Calculated properties

Calculations on P4/mmm TiAl(110) on I-42d AgInTe2(001) with r²SCAN+rVV10 yield a shortest nearest-neighbor distance across the interface of 2.73 Å and an interface dipole of -1.29 eV.
With DFT-r2SCAN, we obtain for UK<sub>2</sub>O<sub>4</sub> (I4/mmm, No. 139) an ε<sub>inf</sub> of 3.56, an ionic dielectric constant of 8.34, a n of 1.89, a birefringence of 0.246, a sub-bandgap reflectance of 0.094 and a clamped-ion polarisability of 13.7 Å³ per formula unit.
With DFT-r2SCAN, we obtain for Sc5Si3 on GaN(0001) an interface energy per unit area of -0.49 J/m2.
When TlSbO3 (P6322) is measured, the volume is 17.40 Å³/atom (diffraction). Calculations on TlSbO<sub>3</sub> (P-31c, No. 163) with r²SCAN+rVV10 yield an atomic volume of 17.2 Å3/atom.
With DFT-r2SCAN, we obtain for Ta3Co3C (Fd-3m) a density of states at the Fermi level with spin-orbit coupling of 0.95 per eV per atom and a spin-orbit-corrected cohesive energy E<sub>coh</sub> of 6.60 eV atom⁻¹.
With DFT-HSE06, we obtain for Ba2ScSnSe5 (Cmc21) a calculated energy gap including spin-orbit interaction of 0.00 eV.
With r²SCAN+rVV10, we obtain for Cs2HgF (C2/m) an imaginary dielectric function ε<sub>2</sub> (interband only) at 0.5 eV of 2.9, an imaginary dielectric function ε<sub>2</sub> (interband only) at 0.75 eV of 3.7, an imaginary dielectric function ε<sub>2</sub> (interband only) at 1 eV of 2.7, an imaginary dielectric function ε<sub>2</sub> (interband only) at 1.25 eV of 3.2, an imaginary dielectric function ε<sub>2</sub> (interband only) at 1.5 eV of 3.1 and an imaginary dielectric function ε<sub>2</sub> (interband only) at 2 eV of 2.0.
In experiments on OsGe2 (C2/m), the density is 11.1 g/cm³ (monoclinic, pycnometric). Calculations on OsGe<sub>2</sub> (C2/m, No. 12) with DFT-r2SCAN yield a density ρ of 11.83 g/cm^3, an E<sub>hull</sub> (compound itself excluded from the hull) of -11 meV per atom, a cohesive energy per atom of 5.35 eV atom⁻¹ and an electronic density of states at the Fermi level N(E<sub>F</sub>) of 0.091 per eV per atom.
Calculations on an Y<sub>2</sub>C (10-14)/SrY<sub>2</sub>O<sub>4</sub> (001) junction with r²SCAN+rVV10 yield a shortest nearest-neighbor distance across the interface of 2.17 Å and an interface dipole of 1.11 eV.
Calculations on PdCaF<sub>6</sub> (R-3, No. 148) with DFT-r2SCAN yield a total magnetic moment per atom of 0.00 μB/atom.
Calculations on a vanadium-on-zirconium substitution in Zr<sub>7</sub>Cu<sub>4</sub>S<sub>16</sub> (R3m, No. 160) (9b (0.16, 0.84, 0.39)) with r²SCAN with HSE06 band edges yield an emission FWHM at room temperature for hole capture in charge state -1 of 0.26 eV.
Calculations on Nb<sub>2</sub>Na<sub>2</sub>O<sub>5</sub>Cl<sub>2</sub> (I4/mmm, No. 139) with r²SCAN shifted to the HSE06 gap yield a refractive index in the long-wavelength limit of 2.05, an ε<sub>inf</sub> of 4.20, an optical constant n at 589 nm of 2.13, a long-wavelength birefringence of 0.131, an optical birefringence at 589 nm of 0.167 and an Abbe number (ν<sub>d</sub>) of 17.
As measured, Ir3Si (I4/mcm) has a formation enthalpy of -36.7 kcal/mol, or -0.398 eV/atom (298 K). With DFT (LDA), we obtain for Ir<sub>3</sub>Si (Fm-3m, No. 225) (remark: doubtful: it includes the strain energy of another functional's geometry) a formation energy per atom of 0.26 eV atom⁻¹.
With r²SCAN+rVV10, we obtain for RbGeSbSe<sub>3</sub> (P2<sub>1</sub>/m, No. 11) an atomic volume of 30.3 Å3/atom.
With DFT-HSE06, we obtain for WBaF<sub>6</sub> (R-3m, No. 166) (remark: doubtful: a missing or small moment may come from starting with too little spin, or none) a calculated band gap E<sub>g</sub> of 1.61 eV.
Calculations on FeC<sub>6</sub>O<sub>2</sub>N<sub>6</sub>H<sub>8</sub> (C2/m, No. 12) with r²SCAN+rVV10 and HSE06 (remark: has imaginary modes) yield an ε<sub>inf</sub> of 2.65, a n of 1.63, a birefringence of 0.358, a sub-bandgap reflectance of 0.057, a clamped-ion polarisability of 20.5 Å³ per formula unit and a max. polar LO freq. of 3343 cm⁻¹.